DFT results

- FeNiPt2 (No. 123): DFT (r2SCAN) volume 13.5 A^3/atom
- InP0.967N0.033 (No. 186), random solid solution: r2SCAN+rVV10 volume 25.1 A^3/atom
- Ta4W2Ti3 (P-3m1): r2SCAN+SOC volume 17.1 A^3/atom
- EuFLiS (No. 129): DFT (r2SCAN) volume 17.1 A^3/atom
- BiO2Y2 (No. 69): MACE-MPA-0 (machine-learned potential) volume 20.5 A^3/atom
- pyrite-type PtBi2 (Pa-3): WC volume 26.0 A^3/atom; vs experimental value: volume = 25.09 Å³/atom (diffraction)
- BaSiO3 (R-3m), -1.2% biaxial strain in the (11-20) plane: rigid-ion Morse (force field) volume 12.1 A^3/atom
- Cs2NiICl6 (I4/mmm): r2SCAN+U+rVV10 volume 30.8 A^3/atom
- AsInO3 (No. 160): SCAN volume 15.5 A^3/atom
- AlFe2InRh2Ti2 (No. 115): DFT (r2SCAN) volume 14.4 A^3/atom
- BN3Zr4 (No. 221): DFT (r2SCAN) volume 12.6 A^3/atom
- As2C2Ca (No. 2): DFT (r2SCAN) volume 19.0 A^3/atom
- Co2CuZr3 (No. 123): DFT (r2SCAN) volume 16.3 A^3/atom
- Zn(HSeO3)2·2H2O (P21/c): r2SCAN+rVV10 volume 10.2 A^3/atom; vs experimental value: volume = 10.73 Å³/atom (diffraction)
- niobium diarsenide (NbAs2) (No. 12), (001) in-plane biaxial strain of -1.2%: DFT-PBEsol volume 17.4 A^3/atom; vs experimental value: unstrained NbAs2 (C2/m): volume = 18.01 Å³/atom (295 K, diffraction)
- CuLa2LiO2S2 (No. 115): DFT (r2SCAN) volume 17.1 A^3/atom
- C3Ta3Ti2W (No. 156): SOGGA volume 13.0 A^3/atom
- Ag2Ca (No. 74), (010) in-plane biaxial strain of +1.5%: r2SCAN+D3(BJ)-ATM volume 23.0 A^3/atom; vs experimental value: unstrained Ag2Ca (Imma): volume = 23.05 Å³/atom (diffraction)
- RbCrP2SeS6 (C2): r2SCAN+rVV10 volume 24.5 A^3/atom
- Ni2Cu2InSn (I4mm): MACE-MPA-0 (machine-learned potential) volume 15.2 A^3/atom
- MgO5Si2 (No. 52): DFT (r2SCAN) volume 14.4 A^3/atom
- Ag2O2PtSe2Sr2 (No. 139): hybrid DFT (HSE06) volume 19.2 A^3/atom
- CrLi4O6Re (No. 5): r2SCAN+U volume 8.9 A^3/atom
- Au4Mg2YZn (No. 166): DFT (r2SCAN) volume 18.9 A^3/atom